Calculated properties

Formula, Space group, System, Theory, Remark, Result, measured
Sc3InAl2N6, #164, -, DFT-PBEsol, -, elastic constant C13 101.4 GPa; elastic constant C33 449.3 GPa; elastic constant C44 116.8 GPa; Poisson's ratio (Hill average) 0.248; longitudinal speed of sound in a polycrystal 8.800 km/s; transverse speed of sound in a polycrystal 5.095 km/s, -
Sc2TiIn, #63, -, DFT-r2SCAN, -, plasma frequency 1.61 eV; rms Fermi velocity 1.96 ×10⁵ m/s; resistivity times mean free path 38.9 ×10⁻¹⁶ Ω m²; lowest plasma frequency 1.40 eV; highest plasma frequency 1.77 eV; resistivity times mean free path along best axis 31.8 ×10⁻¹⁶ Ω m², -
Sb2Se3 (antimony selenide), #11, -, r2SCAN+rVV10, has imaginary modes, most imaginary phonon frequency -51 cm-1; highest phonon frequency 224 cm-1; highest longitudinal phonon frequency at gamma 223 cm-1, -
RbPd2H, #227, -, DFT-r2SCAN, -, electron effective mass 0.47 m_e, -
La2NiInO6, #14, -, r2SCAN+U shifted to the HSE06 gap, -, computed onset above band gap 0.41 eV; onset of direct absorption at 10 per μm 2.40 eV; direct absorption at 589 nm 0.00 per μm; efficiency of an ideal solar cell 0.5 μm thick by direct absorption 14.2 %, -
antifluorite beryllium carbide, -, "interstitial H atom (H_i), at the allowed chemical potentials that minimize its formation energy", r2SCAN with HSE06 band edges, -, formation energy with Fermi level at valence band top (charge +1) 2.16 eV; formation energy with Fermi level at valence band top (charge -1) 5.18 eV, -
CaCdO2, #123, -, DFT-HSE06, -, computed band gap 1.79 eV, "Cd0.5Ca0.5O (alloy, Fm-3m): optical gap 2.83 eV"
RuCuSn4, #140, -, DFT-r2SCAN, -, plasma frequency 3.77 eV; rms Fermi velocity 5.03 ×10⁵ m/s; resistivity times mean free path 18.9 ×10⁻¹⁶ Ω m²; lowest plasma frequency 3.54 eV; highest plasma frequency 4.20 eV; resistivity times mean free path along best axis 15.2 ×10⁻¹⁶ Ω m², -
ScCu2Si, Cmcm, "Sn substituting for Si, 1 in 8", MACE-MPA-0 (machine-learned potential), -, substitution energy 1.03 eV, -
Ba2NpO2N2, I4/mmm, -, DFT-r2SCAN, -, "sizes of spin moments (with spin-orbit coupling, Np) 1.13 μB", -
MgLa2Y, #99, -, DFT-PBEsol, -, elastic Debye temperature 211.4 K, -
NaPuMoO4(SO4), I-4, -, r2SCAN shifted to the HSE06 gap, -, refractive index at 589 nm (across c) 1.92; refractive index at 589 nm (along c) 1.98, -
nadorite (PbSbO2Cl), -, -, DFT-r2SCAN, -, vibrational free energy (50 K) 41 meV/atom; vibrational free energy (100 K) 36 meV/atom; vibrational free energy (200 K) 17 meV/atom; vibrational free energy (298 K) -12 meV/atom; vibrational free energy (600 K) -141 meV/atom; vibrational free energy (1000 K) -370 meV/atom, -
BaAu2GeS4, I222, -, DFT-HSE06, -, computed band gap 1.55 eV, -
Sr2PtCl8, #12, -, r2SCAN+rVV10, -, electron density of states mass 2.1 m_e; effective density of conduction states at 300 K 7.5e+19 per cm³; distance to the next conduction band 0.54 eV; hole mass 3.2 m_e; hole density of states mass 5.7 m_e; effective density of valence states at 300 K 3.4e+20 per cm³, -
Bi2IrO7, P-1, -, r2SCAN+rVV10, -, largest atomic moment 0.73 μB; magnetisation 0.00 T; size of the spin polarisation at Fermi level 0.00 %; lead of parallel spins over the best other order -52 meV per magnetic atom, -